Computed values

* LiGaCl4 (P21/c), holes: r2SCAN with spin–orbit coupling (remark: The holes are so heavy that they may hop rather than move in bands, which the calculation assumes) S (300 K, doping 1e+18 cm⁻³) 731 μV K⁻¹, S (300 K, doping 1e+19 cm⁻³) 533 μV K⁻¹, S (300 K, doping 1e+20 cm⁻³) 338 μV K⁻¹, S (300 K, doping 1e+21 cm⁻³) 161 μV K⁻¹
* C14H18Cu2N2O14 (P-1): r2SCAN+rVV10 2p-projected electron count per C site in the occupied bands 2.3, normalized first moment of the occupied C 2p projected density of states about the VBM -5.68 eV, 2p-projected electron count per O site in the occupied bands 4.9, normalized first moment of the occupied O 2p projected density of states about the VBM -4.25 eV
* hexagonal zinc metatitanate: DFT-r2SCAN separation between the self-trapped electron level and the bottom of the conduction band 1.31 eV, electron self-trapping energy 0.50 eV, E_ST (electron localised on a metal or metalloid) 0.50 eV
* stannite copper cadmium germanium selenide (I-42m): HLE17 calculated smallest direct gap 0.464 eV [experiment: band gap = 1.29 eV (α, stannite type)]
* AgRhS2 (R-3m): DFT-r2SCAN volume 19.3 Å³ per atom
* YAgS2 (C2), (100)-oriented surface, slab thickness = 16.6 Å: TASK surface ionisation energy 6.20 eV
* TiTaNbW (F-43m): DFT-r2SCAN Ti-site μ_spin magnitude (incl. SOC) 0.69 Bohr magnetons
* Hf2Ir5Si3 (Cmc2_1), 193Ir Mössbauer parameters: DFT-r2SCAN average isomer shift relative to Ir metal -0.15 mm/s
* C16H10 (P21/c): r2SCAN+rVV10 shifted to the HSE06 gap direct-transition absorption onset at α = 1 × 10⁴ cm⁻¹ 2.99 eV, calculated absorption onset energy minus bandgap 0.03 eV, direct-transition absorption onset at α = 10 × 10⁴ cm⁻¹ 3.05 eV, optical absorption coefficient for vertical transitions at a wavelength of 589 nm 0.00 per μm, theoretical maximum power conversion efficiency of a 0.5 μm thick solar cell from direct absorption 4.6 %
* V0.25Cr0.75O2 (Pmma), random substitutional alloy: r2SCAN+U (remark: The cell didn't keep the structure that is given, since the atoms of one kind of site moved 0.10 Å together, so its values are those of a distorted form) E_mix -21.7 meV/atom, regular solution parameter Ω -0.347 eV per shared site, net spin magnetic moment per atom 0.58 μ_B/atom, calculated density 4.81 g/cm3, relative excess volume V^E/V_Vegard 0.6 %
* SmSF (P4/nmm): r2SCAN with spin–orbit coupling intrinsic carrier concentration n_i at T = 900 K 4.1e+15 cm^-3
* amorphous Lu2O3/SiGe: r2SCAN with hybrid band edges (remark: a learned potential made the glass; this method failed its lab check) conduction band offset (barrier for electrons) 2.129 eV, valence band offset (barrier for holes) 2.485 eV
* La8Ru3Ir (Cm): DFT-r2SCAN density of states at the Fermi energy including spin-orbit interaction 0.72 per eV per atom, E_coh (SOC) 4.94 eV/atom
* NiAl12 (Im-3): DFT-r2SCAN intraband plasma frequency 6.92 eV, root-mean-square Fermi velocity 8.62 ×10⁵ m/s, product of resistivity and mean free path 9.55 ×10⁻¹⁶ Ω m²
* CuC3NH4I (P-1), nitrogen-site sulfur: r2SCAN+rVV10 with HSE06 band edges (-/0) acceptor level above the valence band 1.94 eV, (-/0) acceptor level below the conduction band 0.09 eV
* C2H12N12O4 (C2/c): rVV10 volume 9.1 Å³ per atom [experiment: volume = 9.21 Å³/atom (173 K, diffraction)]
* SrNiPdSn2 (I-4m2): DFT-r2SCAN wavelength of the dip in reflectivity 650 nm, reflectivity at the dip wavelength 40 %
* YIrPdIn (F-43m): DFT-r2SCAN stiffness coefficient c11 147 GPa, stiffness coefficient c12 132 GPa, stiffness coefficient c44 55.4 GPa
* non-crystalline Zr0.69Nb0.19La0.12O2.03: DFT-r2SCAN (remark: a learned potential made the glass) dielectric constant κ (static) 25.441
* Hf2Se3S (P-3m1), T = 600 K: r2SCAN+rVV10 median phonon MFP for thermal transport 41 nm, median group speed of heat-conducting phonon modes 2.5 km s⁻¹, median heat-carrier lifetime 16 ps
* Sc2Os (I4/mcm), (321)-oriented surface: DFT-r2SCAN E_vac − E_F 3.29 eV
* Zn5In2Te8 (I-4m2): AMSET without the carriers' screening of phonons (r2SCAN's bands fitted to HSE06's, with spin-orbit coupling) μ_e (AMSET, 900 K) 68 cm²/(V s), n-type PF_max at 900 K calculated with AMSET 11.3 μW/(cm K²), S (AMSET, n_e = 10¹⁹ cm⁻³, T = 900 K) -287 μV K⁻¹, maximum figure of merit zT under electron doping at 900 K using an assumed lattice thermal conductivity 0.68, AMSET electron mobility along the second-best axis at 900 K 68 cm²/(V s), electron POP scattering rate at 900 K (undoped crystal) 109.8 per ps
* Y3Rh2Si4 (C2/m): DFT-r2SCAN EFG tensor eigenvalue V_zz for Rh 6.17 ×10²¹ V/m², η of the EFG at Rh 0.73
* TaCoGa (P-6m2): DFT-r2SCAN volume-normalised absorption cross-section of a small spherical particle in water over 400–700 nm 10 μm²/μm³, volume-normalised absorption cross-section of a small spherical particle in water over 700–1350 nm 4.7 μm²/μm³
* Mg3Ag4In2Ga2 (P-3m1): DFT-r2SCAN Ag 4d partial density of states at the Fermi level per eV per Ag atom 0.056, In 5s partial density of states at the Fermi level per eV per In atom 0.098, In 5p partial density of states at the Fermi level per eV per In atom 0.54, Ga 4s partial density of states at the Fermi level per eV per Ga atom 0.065, Ga 4p partial density of states at the Fermi level per eV per Ga atom 0.61
* YMgAu4Al2 (R-3m): DFT-r2SCAN Y 4d partial density of states at the Fermi level per eV per Y atom 0.81, Au 5d partial density of states at the Fermi level per eV per Au atom 0.080, Al 3p partial density of states at the Fermi level per eV per Al atom 0.47
* Ca2MnTaO6 (P-1): r2SCAN+U stiffness coefficient c24 -2.6 GPa, stiffness coefficient c25 -0.4 GPa, stiffness coefficient c26 -25.5 GPa, stiffness coefficient c34 -8.9 GPa, stiffness coefficient c35 -3.9 GPa, stiffness coefficient c36 -6.1 GPa
* Mg3HgSe4 (P-43m): r2SCAN and r2SCAN+rVV10 largest component of the Pockels tensor 5.18 pm/V, largest EO figure of merit n³r 63.9 pm/V, highest n³r normalized by the relative permittivity in the field direction 6.93 pm/V, refractive index n 2.31
* Sc4Pt3Ga (R-3m): DFT-r2SCAN 4p-projected electron count per Ga site in the occupied bands 2.7, barycentre of the filled part of the Ga 4p band referenced to the Fermi energy -2.65 eV
* rhombohedral barium bismuthate (R-3), positive charge carriers (holes): r2SCAN with spin–orbit coupling (remark: The undoped crystal's own electrons and holes change the coefficient by 10 μV/K or more up to 10¹⁸ per cm³ at 300 K, up to 10²⁰ at 600 K and up to 10²⁰ at 900 K, and the second set's often at heavier doping and lower temperature too. Those values, of which some even have their sign reversed, hang on the gap, and on giving electrons and holes the same relaxation time. r2SCAN usually makes a gap too narrow. HSE06 gives these bands a gap of 0.67 eV) S (600 K, doping 1e+18 cm⁻³) -65 μV K⁻¹, S (600 K, doping 1e+19 cm⁻³) 123 μV K⁻¹, S (600 K, doping 1e+20 cm⁻³) 304 μV K⁻¹, S (600 K, doping 1e+21 cm⁻³) 113 μV K⁻¹
* ZnGa2SiO6 (P-6m2), using the ZnGa2GeO6 cell parameters: r2SCAN+D3(BJ) mean distance to the closest neighbouring atom 1.829 Å, average of the 5 shortest interatomic distances from the Si site 1.770 Å
* MgHgTe2 (R3m), magnesium-site cesium: r2SCAN+rVV10, against HSE06's band edges defect acceptor level above the valence band edge 0.54 eV, depth of the defect's deepest level from the nearer band edge 0.49 eV, defect luminescence band maximum 0.16 eV, defect capture barrier E_b (classical) 0.02 eV